Y2Si9B36C in Cm, no. 8; r2SCAN; bulk-to-shear modulus ratio: 1.14; longitudinal wave speed cL: 11.5 km s⁻¹; transverse wave speed cT: 7.29 km s⁻¹; mean sound speed: 8.01 km s⁻¹; ΘD: 1103 K; minimum lattice contribution to the thermal conductivity: 3.1 W/(m K)
Rh3IrZn2 in P4/mmm, no. 123; r2SCAN; free-carrier plasma frequency: 5.46 eV; √⟨v_F²⟩: 4.41 ×10⁵ m/s; ρ0 × λ: 8.29 ×10⁻¹⁶ Ω m²; plasma frequency along the direction where it is lowest: 4.15 eV; maximum plasma frequency: 6.01 eV; ρλ along the most favorable axis: 6.94 ×10⁻¹⁶ Ω m²
Sr2AgGaN in P21/m, no. 11; r2SCAN; EFG Vzz (Ag): 11.0 ×10²¹ V/m²; asymmetry parameter of the electric field gradient at Ag: 0.30; EFG Vzz (Ga): -18.2 ×10²¹ V/m²; asymmetry parameter of the electric field gradient at Ga: 0.30; absolute value of eQV_zz/h at the gallium nucleus: 75.2 MHz; position of the highest-frequency peak in the gallium NQR spectrum: 38.2 MHz
Cu2Al2TeSe3 in C2, no. 5; r2SCAN (remark: signs depend on the cell's orientation); r12: -0.36 pm/V; r61: -0.07 pm/V
HfZr3N4 in C2/m, +1.5% uniaxial strain along [100]; WC; DOS within ~0.2 eV of EF: 0.320 states/eV per atom
Ta2AlC MAX phase; HSE06; unit-cell edge length a: 3.081 Å; c: 13.857 Å; vs experiment: a = 3.075, c = 13.83 Å
Sr2Zr7O16 in R-3, no. 148, for T = 600 K; r2SCAN; 50% thermal conductivity accumulation frequency at 100 nm grain size: 84 cm^-1; 90% thermal conductivity accumulation frequency at 100 nm grain size: 198 cm^-1
ordered ZnSe0.875S0.125 in F-43m, no. 216, 2p core orbital of zinc, reference: zinc, in space group 194; r2SCAN; binding energy EB (E_VBM = 0): 1021.19 eV; core-level shift: -0.61 eV; initial-state BE shift: -1.76 eV; relaxation contribution to the binding energy shift: 1.15 eV